According to r2SCAN+rVV10, RbCePo₂ (P6₃/mmc, #194) has a heat of formation of -1.40 eV atom⁻¹.
According to r2SCAN+rVV10 with HSE06 band edges, the O vacancy in PdSeO₃ (P2₁/m, #11) (site 4f at 0.3 0.54 0.29) has a zero-phonon line for hole capture in charge state -1 of 2.36 eV, a Franck–Condon relaxation energy on hole trapping by the -1 charge state of 0.22 eV, a mean phonon energy ħω for hole capture at q = -1 of 55 meV, a lower bound to the Huang-Rhys S factor for hole capture at a centre in charge state -1 of 4.0, a classical NMP hole-capture barrier (initial charge state -1) of 5.17 eV and an emission maximum assuming radiative hole capture by a center of charge -1 of 2.14 eV.
At the r2SCAN+rVV10 level, C12H8MnN6O5 (P-1) shows an incompressibility of 33 GPa.
According to GGA-PBEsol, Bi replacing W (site 1 of 3) in VW₃N₄ (Pmm2, #25) (1 in 12) has a DOS within ~0.4 eV of EF of 0.467 states/eV per atom.
In the lab, LaCoO3 (R-3c) shows a formation enthalpy of -1232 kJ/mol, or -2.554 eV/atom (powder, 298.15 K, acid solution calorimetry). According to r2SCAN meta-GGA, LaCoO3 (Pnma) has a heat of formation of -2.54 eV atom⁻¹.
At the r2SCAN meta-GGA level, Y2Pt3CuGa4 (P-4m2) shows an intensity reflection coefficient at 450 nm of 44 %, an intensity reflection coefficient at 550 nm of 55 %, an intensity reflection coefficient at 633 nm of 65 % and an intensity reflection coefficient at 650 nm of 66 %.
According to r2SCAN meta-GGA, Sc₂RuPtGa₄ (Amm2, #38) has a V/N of 16.8 Å^3/atom.
According to r2SCAN meta-GGA, ScMg₄ (I4/m, #87) has a per-atom electron population of the occupied Sc(3d) states of 2.2 and a Sc 3d-band center vs. EF (occupied states) of -1.05 eV.